Simulation summary

NiCuAl4 in #156, -1% (10-10) biaxial strain by PET-OMat-S (machine-learned potential) -> volume 14.0 Å³/atom
Ta2SiTe4 in #14 by r²SCAN+rVV10 -> volume 26.0 Å³/atom
RbPuVF6 in Imma by r²SCAN+U -> volume 16.7 Å³/atom
silicon(IV) sulfide in #227 by DFT (r2SCAN) -> volume 17.6 Å³/atom [observed: SiS2 (I-42d): volume 21.34 Å³/atom (diffraction)]
silver(I) selenate in #121 by DFT (r2SCAN) -> volume 15.9 Å³/atom [observed: Ag2SeO4 (Fddd): volume 14.60 Å³/atom (diffraction)]
CeRhTe in #216 by DFT (r2SCAN) -> volume 24.7 Å³/atom
Ti5Al2Sn in I4/mcm by DFT (r2SCAN) -> volume 17.6 Å³/atom
Ba2LaTaO6 in #148 by DFT (r2SCAN) -> volume 16.2 Å³/atom